We ran PBEsol on an isolated sheet of In6TeS5 (-0.75% uniaxial strain along the shortest lattice vector) (remark: doubtful) and found that its EA is 4.42 eV. When AuI (I4_1/amd, No. 141) is calculated with r²SCAN+D4, the effective electron mass m_n* in the direction of lowest mass is 0.21 m_0, the maximum directional electron effective mass is 0.28 m_0, the DOS effective mass of electrons m_de is 0.25 m_0, the vertical energy gap from the conduction band edge to the next band up is 0.54 eV, the minimum CB to CB+1 separation ΔE_min around the CBM is 0.44 eV and the smallest principal effective mass of holes is 0.83 m_0. Experiment gives unstrained ZnO (P63mc) a volume of 11.90 Å³/atom (298 K, diffraction). When zincite (ZnO) (biaxial ε_∥ = +1.6%, (0001) plane) is calculated with PBEsol, the V/N is 12.0 Å3/atom. Experiment gives InCl (P213) a volume of 29.56 Å³/atom (diffraction). We ran r2SCAN on InCl (P4/nmm, No. 129) and found that its V/N is 30.2 Å3/atom. When bcc W is calculated with LDA, the D(E) averaged from about 0.4 eV below to about 0.4 eV above E_F is 0.506 states/eV per atom. In experiments on NbB (orthorhombic, Cmcm), the density is 7.6 g/cm³ (theoretical density). We ran PBE on NbB (Pnma, No. 62) and found that its crystal density is 7.49 g cm⁻³, its cohesion energy is 7.41 eV atom⁻¹ and its N(E_F) is 0.22 per eV per atom. We ran r²SCAN+rVV10 on LiAgNb2O6 (R3) and found that its magnetization M is 0.00 μB per atom. When URb4O5 (I4, No. 79) is calculated with r2SCAN, the Debye sound velocity is 1.75 km s⁻¹, the maximum sound velocity over all directions is 3.15 km s⁻¹, the speed of the slowest acoustic mode in its slowest direction is 1.18 km s⁻¹, the polycrystalline specific acoustic impedance ρv_L is 14.8 MRayl and the minimum lattice thermal conductivity at 300 K (Cahill model) is 0.43 W/(m K). We ran PBEsol on ordered Rb0.75K0.25H (Pm-3m, No. 221) and found that its crystal density is 2.476 g cm⁻³, its mean nearest-neighbour distance is 2.928 Å, its lattice parameter a is 5.857 Å, its average nearest-neighbor distance around K (CN = 6) is 2.928 Å and its average nearest-neighbor distance around Rb (CN = 6) is 2.928 Å. We ran PBE on Y3Sb (P6_3/mmc, No. 194) and found that its crystal density is 5.75 g cm⁻³, its energy above the convex hull of competing phases is 185 meV/atom, its cohesion energy is 4.28 eV atom⁻¹ and its N(E_F) is 1.03 per eV per atom. Experiment gives ZrC (Fm-3m) a volume of 12.98 Å³/atom (298 K, diffraction). When rock salt ZrC is calculated with r²SCAN+rVV10, the V/N is 13.0 Å3/atom. In the lab, InPO4·H2O (P-1) shows a density of 4.088 g/cm³ (triclinic, calculated from X-ray cell). We ran PBE on InPO4·H2O (P-1) and found that its crystal density is 3.89 g cm⁻³, its energy above the convex hull of competing phases is 4 meV/atom and its cohesion energy is 4.56 eV atom⁻¹.